formula  space group  case  functional  remark  result  expt.
Au2AgIn  I-4m2  -  LDA  -  density of states within about 0.2 eV of the Fermi level 0.294 states/eV per atom; mean Fermi velocity 10.79 10⁵ m/s  -
(11-20)-oriented TiPdGe surface  P63mc  6.3 Å film  PBEsol  -  density of states within about 0.2 eV of the Fermi level 1.060 states/eV per atom  -
SrYAg2  P4/mmm  -  TPSS  doubtful: the average over energy may be far from the value at the Fermi level itself, and can even change the other way  density of states within about 0.2 eV of the Fermi level 0.796 states/eV per atom  -
ordered Sr0.5Ca0.5La2InN  I4/mmm  +3.6% uniaxial strain along [110]  r2SCAN+SOC  -  density of states within about 0.2 eV of the Fermi level 0.367 states/eV per atom; energy relative to the unstrained cell 10.18 meV/atom; uniaxial stress, positive in tension 3.297 GPa  -
WN  P63/mmc  -  PBEsol  -  density of states within about 0.2 eV of the Fermi level 0.504 states/eV per atom  -
Ni2SnTe2  -  sheet, two layers, turned 180°, Te over Ni  HSE06+D3(BJ)  -  density of states within about 0.2 eV of the Fermi level 0.383 states/eV per atom  -
CoGe2  P42/mnm  +3% biaxial strain in the (001) plane, other dimensions held  r2SCAN  -  density of states within about 0.2 eV of the Fermi level 0.503 states/eV per atom; energy relative to the unstrained cell 25.03 meV/atom; mean in-plane stress, positive in tension 7.522 GPa  -
Cr2Rh2C  R-3m  -  LAK  -  density of states within about 0.2 eV of the Fermi level 0.839 states/eV per atom  -
YHfNi  P4/nmm  -  LDA  -  density of states within about 0.2 eV of the Fermi level 0.960 states/eV per atom  -
(010)-oriented ordered BaSn0.5Ge0.5 surface  Amm2  7.7 Å film  r2SCAN+rVV10  -  density of states within about 0.2 eV of the Fermi level 0.911 states/eV per atom  -
CaCu2O3  Cmmm  -  r2SCAN+rVV10  -  density of states within about 0.2 eV of the Fermi level 0.323 states/eV per atom  -
TiTa2W3  P-3m1  -  HSE06  -  density of states within about 0.2 eV of the Fermi level 0.848 states/eV per atom  -
Nb3Ru2Cu  P4/mmm  -  TPSS  -  density of states within about 0.2 eV of the Fermi level 0.971 states/eV per atom  -
LaPd  Pnma  on the lattice of PuPd  r2SCAN  -  density of states within about 0.2 eV of the Fermi level 0.698 states/eV per atom  -
SnPbAs2  R3m  +3.6% shear strain between [11-20] and [1-100]  HSE12  -  density of states within about 0.2 eV of the Fermi level 0.355 states/eV per atom; mean Fermi velocity 8.736 10⁵ m/s  -
Pd3Fe7  C2/m  -  PBEsol  -  density of states within about 0.2 eV of the Fermi level 0.915 states/eV per atom; spin polarisation near the Fermi level -63.41 %; largest spin moment on one atom 2.749 μB  -
ordered PbGe0.5Sn0.5  P3m1  -  r2SCAN+SOC  -  density of states within about 0.2 eV of the Fermi level 0.174 states/eV per atom  -
RuAlCo  Pmm2  -  LDA (VWN)  not the ground state  density of states within about 0.2 eV of the Fermi level 0.696 states/eV per atom; spin polarisation near the Fermi level 4.12 %; largest spin moment on one atom 0.984 μB  -
RuB  Immm  -  optB88-vdW  -  density of states within about 0.2 eV of the Fermi level 0.312 states/eV per atom; mean Fermi velocity 6.144 10⁵ m/s  -
MnCo2Cu4Pt  Fmm2  on the lattice of MnCo2Ni4Pt  PBEsol  -  density of states within about 0.2 eV of the Fermi level 0.798 states/eV per atom; spin polarisation near the Fermi level -55.35 %; largest spin moment on one atom 3.310 μB  -
ScCo2Ga2  I4/mmm  on the lattice of YCo2Ga2  AM05  -  density of states within about 0.2 eV of the Fermi level 0.636 states/eV per atom  -
TiAg2Au  I4/mmm  -  HSEsol  -  density of states within about 0.2 eV of the Fermi level 0.329 states/eV per atom; spin polarisation near the Fermi level 15.08 %; largest spin moment on one atom 0.792 μB  -
Pt2B  P63/mmc  -  r2SCAN  -  density of states within about 0.2 eV of the Fermi level 0.541 states/eV per atom; Drude plasma energy (mean over directions) 5.993 eV; Drude plasma energy (in the basal plane) 6.134 eV; Drude plasma energy (along c) 5.702 eV; resistivity times mean free path, ρλ (mean over directions) 8.454 10⁻¹⁶ Ω m²; resistivity times mean free path, ρλ (in the basal plane) 7.899 10⁻¹⁶ Ω m²  -
Hf3Ga5  Pmmm  -  WC  -  density of states within about 0.2 eV of the Fermi level 0.478 states/eV per atom  -
BaMg2Au2  I4/mmm  -  PBEsol  -  density of states within about 0.2 eV of the Fermi level 0.484 states/eV per atom  -
SrGaSi  P-6m2  -  WC  -  density of states within about 0.2 eV of the Fermi level 0.385 states/eV per atom; mean Fermi velocity 6.132 10⁵ m/s; Drude plasma energy (mean over directions) 4.264 eV; Drude plasma energy (in the basal plane) 4.750 eV; Drude plasma energy (along c) 3.069 eV; resistivity times mean free path, ρλ (mean over directions) 18.95 10⁻¹⁶ Ω m²  -
Sr2TiNbO6  I4/m  +1% uniaxial strain along [110]  AM05  -  density of states within about 0.2 eV of the Fermi level 0.211 states/eV per atom  -
Zr5Al  Cmmm  -  r2SCAN  doubtful: the average over energy may be far from the value at the Fermi level itself, and can even change the other way  density of states within about 0.2 eV of the Fermi level 1.031 states/eV per atom  -
Ir2PtCuAl2  C2  -  r2SCAN+rVV10  -  density of states within about 0.2 eV of the Fermi level 0.445 states/eV per atom  -
SrLaPt2P2  P-3m1  -  PBEsol  -  density of states within about 0.2 eV of the Fermi level 0.222 states/eV per atom; shear modulus (Hill average) 45.93 GPa; Young's modulus (Hill average) 120.3 GPa; elastic constant C11 207.7 GPa; elastic constant C12 112.5 GPa; elastic constant C13 56.77 GPa  -
ScZrSn  I4mm  -  OFR2  doubtful: it relaxed to a cell whose proportions differ from the given one's by over 8%  density of states within about 0.2 eV of the Fermi level 1.330 states/eV per atom; mean Fermi velocity 2.499 10⁵ m/s  -
L12 CrPt3  -  -1.5% biaxial strain in the (001) plane  r2SCAN  -  density of states within about 0.2 eV of the Fermi level 1.216 states/eV per atom; spin polarisation near the Fermi level 50.90 %; largest spin moment on one atom 3.135 μB; energy relative to the unstrained cell 6.969 meV/atom; mean in-plane stress, positive in tension -5.356 GPa  unstrained CrPt3 (Pm-3m): ordered moment = 2.88 μB (for Cr, polarized neutron diffraction)